DFT results

Ba2 O1 Se1 in No. 36 by HSE06 -> calculated band-gap energy 2.98 eV
Cr1 Sb2 Ti6 in No. 38, under 6 GPa by r2SCAN -> calculated band-gap energy 0.00 eV
Cl6 Ge1 K1 V1 (11-20) in No. 149, thickness t = 13.0 Å by PBEsol (remark: doubtful: the gap is so narrow that the bands may be crossed or inverted) -> calculated band-gap energy 0.10 eV
Ag1 Zr7 in No. 225 by r2SCAN -> calculated band-gap energy 0.00 eV
C13H6S12 in No. 2 by HSE06 -> calculated band-gap energy 1.77 eV
Fe4 Mn3 (100) in No. 12, thickness t = 8.0 Å by HSE06 -> calculated band-gap energy 0.00 eV
PtI2 in R-3 by HSE06 -> calculated band-gap energy 2.06 eV
O3 Sc1 Sm1 in No. 62, r2SCAN-optimized structure by an optimally tuned hybrid (remark: 4f levels left out) -> calculated band-gap energy 6.92 eV [measured: O3 Sc1 Sm1 (Pnma): band gap 5.55 eV (film, ellipsometry)]
YTlSeTe in P-6m2 by HSE06 -> calculated band-gap energy 1.43 eV
Sr4SnO5 in P-1 by r2SCAN -> calculated band-gap energy 2.54 eV
CaY2HfSe6 in C2 by r2SCAN -> calculated band-gap energy 1.69 eV
Pt2 S2 Se4 V1 in No. 156, AFM stacking of FM (10-10) layers by HSE06+D3(BJ) -> calculated band-gap energy 0.00 eV
Bi2 Hg1 Sn2 (100) in No. 2, thickness t = 4.4 Å by LDA -> calculated band-gap energy 0.00 eV
Ga1 Na1 Se2 in No. 72 by rev-vdW-DF2 -> calculated band-gap energy 1.49 eV
Be1 Cl3 Cs1 in No. 12 by HSE06 -> calculated band-gap energy 7.36 eV
K2 Li2 Se4 Ti1 in No. 21 by SCAN+rVV10 -> calculated band-gap energy 2.00 eV